Simulation summary

NbAg₃S₂TeSe (No. 8), +2% biaxial strain in the (001) plane, other dimensions held | HSE06 | calculated smallest direct gap: 2.560 eV
Rb2CdF2Cl2 (I4/mmm), (100) surface, 6.9 Å film | HSE06 | calculated smallest direct gap: 4.924 eV
Zn₂Hg₂MgSe₅ (No. 119), (100) surface plane, 6.2 Å film | r2SCAN+D4 | calculated smallest direct gap: 1.486 eV
KCsTe (No. 216) | DD-RSH-CAM | calculated smallest direct gap: 3.852 eV
GaIn₃Se₂S₂ (No. 8), at 3 GPa | HSE06+D3(BJ) | calculated smallest direct gap: 1.703 eV
Sr2ScBiO6 (P21/c), (010) surface, 8.7 Å film | HSE06 | calculated smallest direct gap: 2.662 eV
GaIn₂P₂Sb (No. 8), (010) surface plane, 8.4 Å film | PBEsol | calculated smallest direct gap: 1.083 eV
AlBNP (No. 26), +3% biaxial strain in the (100) plane | PBE0 | calculated smallest direct gap: 2.483 eV
ordered Sn₀.₇₅Ge₀.₂₅O₂ (No. 71), -2.4% biaxial strain in the (001) plane, other dimensions held | WC | calculated smallest direct gap: 1.654 eV
NbGaBa₂O₆ (No. 225), +1.5% biaxial strain in the (111) plane | HSE06 | calculated smallest direct gap: 4.675 eV
SrAg2S2 (P-3m1), (0001) surface, 20.7 Å film | HSE06 | calculated smallest direct gap: 1.755 eV
CdZnGa4O8 (R3m) | N12-SX | calculated smallest direct gap: 2.842 eV
Al₂GaPAs₂ (No. 156), -1.2% biaxial strain in the (0001) plane | HSE06 | calculated smallest direct gap: 2.428 eV | energy relative to the unstrained cell: 3.740 meV/atom | mean in-plane stress, positive in tension: -2.276 GPa
ordered SrSe₀.₅Te₀.₅ (No. 160) | ωB97X | calculated smallest direct gap: 7.243 eV
Cu2AlBSe4 (I-4), -1.5% uniaxial strain along [001] | HSE06 | calculated smallest direct gap: 2.600 eV | energy relative to the unstrained cell: 0.895 meV/atom | uniaxial stress, positive in tension: -0.975 GPa
CdCuAgSiSe₄ (No. 82) | AM05 | calculated smallest direct gap: 0.308 eV
AlGaSc₃N₅ (No. 107) | DD-r2SCANH | calculated smallest direct gap: 1.493 eV
GeSiC2 (P-4m2), +3% biaxial strain in the (001) plane, other dimensions held | RS-DDH | calculated smallest direct gap: 2.559 eV
LaFCl₂ (No. 194), +1.6% biaxial strain in the (0001) plane, other dimensions held | HSE12s | calculated smallest direct gap: 6.111 eV
AlGa₅P₆ (No. 21) | HSE06 | calculated smallest direct gap: 2.307 eV
Ga₂ZnS₂Te₂ (No. 5) | rVV10 | calculated smallest direct gap: 0.835 eV
GaY₃O₆ (No. 36) | HSEsol | calculated smallest direct gap: 5.479 eV [measured: band gap = 5.49 eV (powder, UV-visible absorption)]
SbNSe (No. 14), -1% biaxial strain in the (001) plane | HSE06+D3(BJ) | calculated smallest direct gap: 1.640 eV
SnAl₂Se (No. 122) | LDA | calculated smallest direct gap: 0.780 eV